DFT-r2SCAN run on AgBi2CuO2S2 (space group P-4m2) finished: ∂E_g/∂p = 32.2 meV/GPa, calculated ∂E_g/∂(ln V) = -2.85 eV, calculated dE_g^dir/d ln V = -4.59 eV, bulk modulus (K) = 88.5 GPa
DFT-r2SCAN run on silver copper gallium selenide AgCuGa2Se4 (space group I-4) finished: ∂E_g/∂p = 59.8 meV/GPa, calculated ∂E_g/∂(ln V) = -3.81 eV, calculated dE_g^dir/d ln V = -3.81 eV, bulk modulus (K) = 63.7 GPa
r2SCAN+rVV10 run on Ba3AsP2 (space group P-62m) finished: ∂E_g/∂p = -15.3 meV/GPa, calculated ∂E_g/∂(ln V) = 0.61 eV, calculated dE_g^dir/d ln V = 0.63 eV, bulk modulus (K) = 39.8 GPa
r2SCAN+rVV10 run on C10H4F2 (space group P21/c) finished: ∂E_g/∂p = -88.1 meV/GPa, calculated ∂E_g/∂(ln V) = 1.07 eV, calculated dE_g^dir/d ln V = 1.07 eV, bulk modulus (K) = 12.1 GPa
r2SCAN+rVV10 run on zirconium(IV) sulfide (space group P6_3mc) finished: ∂E_g/∂p = -143 meV/GPa, calculated ∂E_g/∂(ln V) = 4.01 eV, calculated dE_g^dir/d ln V = 3.85 eV, bulk modulus (K) = 28.1 GPa; vs experiment: ZrS2 (P-3m1): bulk modulus = 32.7 GPa (powder, synchrotron XRD without pressure medium)
DFT-r2SCAN run on strontium metavanadate (space group P-31m) finished: ∂E_g/∂p = -3.4 meV/GPa, calculated ∂E_g/∂(ln V) = 0.34 eV, calculated dE_g^dir/d ln V = -0.01 eV, bulk modulus (K) = 99.1 GPa
r2SCAN+rVV10 run on MgCO3·3H2O nesquehonite finished: ∂E_g/∂p = 138 meV/GPa, calculated ∂E_g/∂(ln V) = -5.40 eV, calculated dE_g^dir/d ln V = -5.39 eV, bulk modulus (K) = 39.2 GPa
DFT-r2SCAN run on Na2Cu4S3 (space group C2/m) finished: ∂E_g/∂p = 14.2 meV/GPa, calculated ∂E_g/∂(ln V) = -0.77 eV, calculated dE_g^dir/d ln V = -0.77 eV, bulk modulus (K) = 54.4 GPa